First-principles data

Formula; Space group; System; Method; Result; lab value
MnV₅Nb₂SiB₄; P4/mcc; -; r2SCAN, harmonic, at constant volume; r²SCAN-calculated harmonic lattice heat capacity C_v at 298 K 246 J/(mol K); -
InAgCa₄; P2₁/m; -; DFT-r2SCAN; "energy above the ground-state hull 70 meV/atom; E_coh 2.57 eV per atom; total DOS at the Fermi energy 0.67 per eV per atom; Sommerfeld constant without mass enhancement 9.54 mJ/(mol K²); mass per unit volume 3.37 g/cm3"; -
PdPtS2; Pmna; -; DFT-r2SCAN; "molar heat capacity at constant volume at 50 K 22.8 J/(mol K); molar heat capacity at constant volume at 100 K 46.4 J/(mol K); molar heat capacity at constant volume at 200 K 75.6 J/(mol K); molar heat capacity at constant volume at 298 K 87.2 J/(mol K); molar heat capacity at constant volume at 600 K 96.4 J/(mol K); molar heat capacity at constant volume at 1000 K 98.4 J/(mol K)"; -
Ti₂FeP₃O₁₂; R3c; element: Fe; a learned potential, harmonic, on a structure that the potential relaxed and DFT didn't; "ω_upper/ω_lower of the lowest phonon gap (MLIP, 1 if none) 1.04; vibrational zero-point energy calculated with a machine learning force field 92.6 meV/atom; vibrational entropy at 298 K from a machine-learning potential 279 J/(mol K); centroid of the Fe partial VDOS from a machine-learned force field (MLFF) 171 cm-1; 1D u_rms (Fe, 298 K, ML potential) 0.086 Å"; -
Zn4MnSe5; Cm; -; DFT-r2SCAN; "molar heat capacity at constant volume at 50 K 84 J/(mol K); molar heat capacity at constant volume at 100 K 166 J/(mol K); molar heat capacity at constant volume at 200 K 222 J/(mol K); molar heat capacity at constant volume at 298 K 237 J/(mol K); molar heat capacity at constant volume at 600 K 246 J/(mol K); molar heat capacity at constant volume at 1000 K 248 J/(mol K)"; -
CoPdNi2; R-3m; -; PBEsol+DMFT; Sommerfeld coefficient 71.64 mJ/(mol K²); -
Ni₂LuB₂C; I4/mmm; -; r2SCAN with the coupling to phonons; r2SCAN Sommerfeld coefficient 17.51 mJ/(mol K²); Sommerfeld coefficient 20.58 mJ/(mol K²) (at low temperatures, by heat capacity in 9 T, on a polycrystal)
Ta2WVTe8; P3m1; +1.6% biaxial strain in the (0001) plane; PBEsol+DMFT; Sommerfeld coefficient 40.31 mJ/(mol K²); -
LaAg4In8; I4/mmm; -; DFT-r2SCAN; "energy above the ground-state hull 36 meV/atom; E_coh 2.86 eV per atom; total DOS at the Fermi energy 0.36 per eV per atom; Sommerfeld constant without mass enhancement 10.9 mJ/(mol K²); mass per unit volume 8.36 g/cm3"; -
MgAg7Zn2Sb2; Cmmm; -; DFT-r2SCAN; "energy above the ground-state hull 120 meV/atom; E_coh 2.47 eV per atom; total DOS at the Fermi energy 0.28 per eV per atom; Sommerfeld constant without mass enhancement 7.9 mJ/(mol K²); mass per unit volume 8.48 g/cm3; heat of formation with spin-orbit effects included 0.020 eV per atom"; -
IrRh₂; Immm; -; DFT-r2SCAN; "energy above the ground-state hull 0.0 meV/atom; E_coh 6.03 eV per atom; total DOS at the Fermi energy 1.04 per eV per atom; Sommerfeld constant without mass enhancement 7.38 mJ/(mol K²); mass per unit volume 15.9 g/cm3; heat of formation with spin-orbit effects included -0.038 eV per atom"; -
InCuNiTi; F4̄3m; -; DFT-r2SCAN; "energy above the ground-state hull 12 meV/atom; E_coh 4.19 eV per atom; total DOS at the Fermi energy 0.46 per eV per atom; Sommerfeld constant without mass enhancement 4.32 mJ/(mol K²); mass per unit volume 8.23 g/cm3"; -
RhCr₃N; Pm3̄m; -; DFT-r2SCAN; "energy above the ground-state hull 69 meV/atom; E_coh 4.47 eV per atom; total DOS at the Fermi energy 0.74 per eV per atom; Sommerfeld constant without mass enhancement 8.65 mJ/(mol K²); mass per unit volume 7.48 g/cm3"; -
Ni₄Ca₂AsP₃; P4̄m2; -; DFT-r2SCAN; "energy above the ground-state hull 70 meV/atom; E_coh 4.40 eV per atom; total DOS at the Fermi energy 0.56 per eV per atom; Sommerfeld constant without mass enhancement 13.2 mJ/(mol K²); mass per unit volume 5.43 g/cm3"; -
Ga₅NiIr₆; -; (001)-oriented film, ~13 Å thick ({110} of the parent cubic lattice); PBEsol+DMFT; Sommerfeld coefficient 22.93 mJ/(mol K²); -
AuNiBa₂As₂; P6̄m2; -; PBEsol+DMFT; Sommerfeld coefficient 12.414 mJ/(mol K²); -
SnCu₂Pa; P6₃/mmc; -; DFT-r2SCAN; "energy above the ground-state hull 0.0 meV/atom; E_coh 4.57 eV per atom; total DOS at the Fermi energy 0.44 per eV per atom; Sommerfeld constant without mass enhancement 4.12 mJ/(mol K²); mass per unit volume 10.52 g/cm3; heat of formation with spin-orbit effects included -0.225 eV per atom"; -
La4Al2O9; P21/c; -; DFT-r2SCAN; "S_vib at 50 K 24 J/(mol K); S_vib at 100 K 88 J/(mol K); S_vib at 200 K 218 J/(mol K); S_vib at 298 K 326 J/(mol K); S_vib at 600 K 552 J/(mol K); S_vib at 1000 K 734 J/(mol K)"; -
Sc4Cu2Ga5; P2/m; -; DFT-r2SCAN; "energy above the ground-state hull 121 meV/atom; E_coh 3.96 eV per atom; total DOS at the Fermi energy 0.64 per eV per atom; Sommerfeld constant without mass enhancement 16.6 mJ/(mol K²); mass per unit volume 5.67 g/cm3"; -
Pt₃Rh₄Co₂; C2/m; -; DFT-r2SCAN; "energy above the ground-state hull 37 meV/atom; E_coh 5.41 eV per atom; total DOS at the Fermi energy 1.02 per eV per atom; Sommerfeld constant without mass enhancement 21.69 mJ/(mol K²); mass per unit volume 14.89 g/cm3; heat of formation with spin-orbit effects included -0.044 eV per atom"; -
ZnRh₂Mn; Fm3̄m; -; DFT-r2SCAN; "energy above the ground-state hull 0.0 meV/atom; E_coh 4.36 eV per atom; total DOS at the Fermi energy 0.60 per eV per atom; Sommerfeld constant without mass enhancement 5.64 mJ/(mol K²); mass per unit volume 10.01 g/cm3"; -
MoTaSe₄; Pm; free-standing 2D crystal, 1 ML; PBEsol+DMFT; Sommerfeld coefficient 7.434 mJ/(mol K²); -
GaFe₄Sb₁₂; Im3̄; -; DFT-r2SCAN; "energy above the ground-state hull 103 meV/atom; E_coh 2.99 eV per atom; total DOS at the Fermi energy 0.25 per eV per atom; Sommerfeld constant without mass enhancement 9.9 mJ/(mol K²); mass per unit volume 7.44 g/cm3; heat of formation with spin-orbit effects included 0.075 eV per atom"; -
Zr4AsTe5; C2/m; -; r2SCAN+rVV10; "energy above the ground-state hull 23 meV/atom; E_coh 5.06 eV per atom; total DOS at the Fermi energy 0.37 per eV per atom; Sommerfeld constant without mass enhancement 8.6 mJ/(mol K²); mass per unit volume 6.57 g/cm3; heat of formation with spin-orbit effects included -1.108 eV per atom"; -
LaIrAl6; P4/mmm; -; DFT-r2SCAN; "lowest optical phonon frequency at Γ (imaginary shown as negative) 75.30 cm-1; orientation-averaged linear thermal expansion coefficient α_L(300 K) 8.806 ×10⁻⁶ K⁻¹; heat-capacity-weighted average of the mode Grüneisen parameters at 300 K 1.328; isobaric heat capacity C_p at T = 300 K 182.48 J/(mol K); S_298.15 223.28 J/(mol K)"; -
Co3Cu3Sn2; Pmmm; -; PBEsol+DMFT; Sommerfeld coefficient 40.800 mJ/(mol K²); -
Pt₆PdCaSr₂B₂; R3̄m; -; DFT-r2SCAN; "energy above the ground-state hull 0.0 meV/atom; E_coh 5.55 eV per atom; total DOS at the Fermi energy 0.17 per eV per atom; Sommerfeld constant without mass enhancement 4.8 mJ/(mol K²); mass per unit volume 12.21 g/cm3; heat of formation with spin-orbit effects included -0.835 eV per atom"; -
Ba₆PSe₂Cl₃; C2/m; -; r2SCAN+rVV10; "energy above the ground-state hull 5 meV/atom; E_coh 4.41 eV per atom; total DOS at the Fermi energy 0.34 per eV per atom; Sommerfeld constant without mass enhancement 9.6 mJ/(mol K²); mass per unit volume 4.59 g/cm3"; -
NiRu2Ir6; C2/m; -; DFT-r2SCAN; "energy above the ground-state hull 30 meV/atom; E_coh 6.67 eV per atom; total DOS at the Fermi energy 0.87 per eV per atom; Sommerfeld constant without mass enhancement 18.54 mJ/(mol K²); mass per unit volume 19.05 g/cm3; heat of formation with spin-orbit effects included -0.017 eV per atom"; -
Ni₂FeTe₄; C2/m; -; PBEsol+DMFT; Sommerfeld coefficient 19.992 mJ/(mol K²); -
AlTiSc₂N; P4/mmm; -; DFT-r2SCAN; "energy above the ground-state hull 52 meV/atom; E_coh 5.33 eV per atom; total DOS at the Fermi energy 0.50 per eV per atom; Sommerfeld constant without mass enhancement 5.90 mJ/(mol K²); mass per unit volume 3.71 g/cm3"; -
La2SnSi; Amm2; -; DFT-r2SCAN; "energy above the ground-state hull 38 meV/atom; E_coh 4.77 eV per atom; total DOS at the Fermi energy 0.71 per eV per atom; Sommerfeld constant without mass enhancement 6.64 mJ/(mol K²); mass per unit volume 6.07 g/cm3; heat of formation with spin-orbit effects included -0.829 eV per atom"; -